DFT results

- MgZn2SeTe2 [I-4m2]: PBEsol static dielectric constant ε<sub>0</sub> 10.2
- half-Heusler AlLiSi, (110)-plane biaxial strain: +2%: PBEsol lowest q = 0 optical phonon frequency ν<sub>opt</sub> (minus sign if imaginary) 326.8 cm⁻¹
- (0 1 0) GaInN<sub>2</sub> surface [Cm, no. 8], film 5.0 angstroms in thickness: PBEsol calculated direct gap E<sub>g</sub>,dir 0.633 eV; vs lab value: In0.5Ga0.5N (alloy, wurtzite, P63mc): band gap 1.75 eV (film, 295 K, optical absorption)
- Heusler AlPd<sub>2</sub>Zr: PBEsol average DOS within approximately ±0.2 eV of the Fermi level 0.668 states/eV per atom, mean carrier speed at the Fermi energy 4.287 10⁵ m/s